{"compound": "Sc2InH2", "space_group": "I4/mmm, No. 139", "system": "element: In", "method": "r2SCAN, harmonic, at constant volume", "harmonic vibrational heat capacity at 298 K calculated with r2SCAN [J/(mol K)]": 77.5}
{"compound": "PtAl3", "space_group": "P-6m2, No. 187", "method": "PET-OMAD-S (machine-learned potential)", "entropy at 298.15 K [J/(mol K)]": 122.80}
{"compound": "ZnC2N3", "space_group": "C2/m, No. 12", "system": "temperature: 300", "method": "self-consistent phonons (a learned potential corrected by r2SCAN+rVV10, on DFT's structure as the potential relaxed it when warm)", "SCPH vibrational entropy S_vib at 300 K (r2SCAN-corrected potential) [J/(mol K)]": 126.0}
{"compound": "KBe2Sb2", "space_group": "I4/mmm, No. 139", "method": "PET-MAD, harmonic, on a structure that the potential relaxed and DFT didn't", "first phononic band gap edge ratio from a machine-learned interatomic potential (upper/lower, 1 when there is no gap)": 1.85, "zero-point energy from a machine-learned potential [meV/atom]": 36.6, "vibrational entropy at 298 K from a machine-learning potential [J/(mol K)]": 171.5}
{"compound": "Ac4Sn3", "space_group": "I-43d, No. 220", "method": "PBEsol, quasi-harmonic to first order, at constant pressure, with the electrons' part, if any", "isobaric heat capacity C_p at 300 K (PBEsol) [J/(mol K)]": 176.4}
{"compound": "CsSrTaO4", "space_group": "P4/nmm", "method": "a learned potential, harmonic, on a structure that the potential relaxed and DFT didn't", "first phononic band gap edge ratio from a machine-learned interatomic potential (upper/lower, 1 when there is no gap)": 1.08, "zero-point energy from a machine-learned potential [meV/atom]": 53.2, "vibrational entropy at 298 K from a machine-learning potential [J/(mol K)]": 186.2}
{"compound": "BaCdBiH", "space_group": "P3m1", "system": "element: Ba", "method": "a learned potential, harmonic, at constant volume, on a structure that the potential relaxed and DFT didn't", "constant-volume heat capacity C_V at 298 K (MLIP, harmonic approximation) [J/(mol K)]": 82.4}
{"compound": "Sr2Pd2Pt2P3", "space_group": "I-4m2, No. 119", "method": "PBEsol, quasi-harmonic to first order, at constant pressure", "isobaric heat capacity C_p at 300 K (PBEsol) [J/(mol K)]": 214.2}
{"compound": "CaVO3", "space_group": "Imma, No. 74", "system": "double counting: following, kelvin: 600", "method": "PBEsol+DMFT at 600 K, paramagnetic", "PM-state E_gap (DMFT) [eV]": 0.0, "correlation-induced mass enhancement calculated with DMFT": 1.7, "Sommerfeld constant per formula unit calculated within DMFT [mJ/(mol K²)]": 9.0, "largest dynamically screened local magnetic moment along a single axis in the paramagnetic phase (DMFT) [μ_B]": 0.4, "largest equal-time local moment along one axis in DMFT [μ_B]": 1.57, "experiment": "CaVO3 (Pnma): Sommerfeld coefficient = 9.25 mJ/(mol K²) (below 20 K, by heat-pulse calorimetry, on a polycrystal)"}
{"compound": "rock salt yttrium monosulfide (YS)", "space_group": "Fm-3m, No. 225", "method": "PBEsol", "orientation-averaged linear thermal expansion coefficient α_L(300 K) [×10⁻⁶ K⁻¹]": 10.80, "mean Gruneisen parameter ⟨γ⟩ (300 K)": 1.790, "C_p(300 K) [J/(mol K)]": 46.98, "entropy at 298.15 K [J/(mol K)]": 59.72}
{"compound": "CdHgS2", "space_group": "P-4m2, No. 115", "method": "PBEsol", "lowest optical phonon frequency at Γ (imaginary shown as negative) [cm⁻¹]": 34.00, "orientation-averaged linear thermal expansion coefficient α_L(300 K) [×10⁻⁶ K⁻¹]": 3.150, "mean Gruneisen parameter ⟨γ⟩ (300 K)": 0.374, "C_p(300 K) [J/(mol K)]": 93.32, "entropy at 298.15 K [J/(mol K)]": 160.12}
{"compound": "zinc-blende CdTe", "space_group": "F-43m", "method": "PBEsol", "orientation-averaged linear thermal expansion coefficient α_L(300 K) [×10⁻⁶ K⁻¹]": 5.264, "mean Gruneisen parameter ⟨γ⟩ (300 K)": 0.558, "C_p(300 K) [J/(mol K)]": 48.82, "entropy at 298.15 K [J/(mol K)]": 95.02, "experiment": "linear thermal expansion coefficient = 4.9 10⁻⁶/K (zincblende, average), Grüneisen parameter = -0.85 (zincblende, low-temperature limit, from thermal expansion), heat capacity = 49.2 J/(mol K) (cubic, 300 K), standard entropy = 100 J/(mol K) (single crystal, 298 K)"}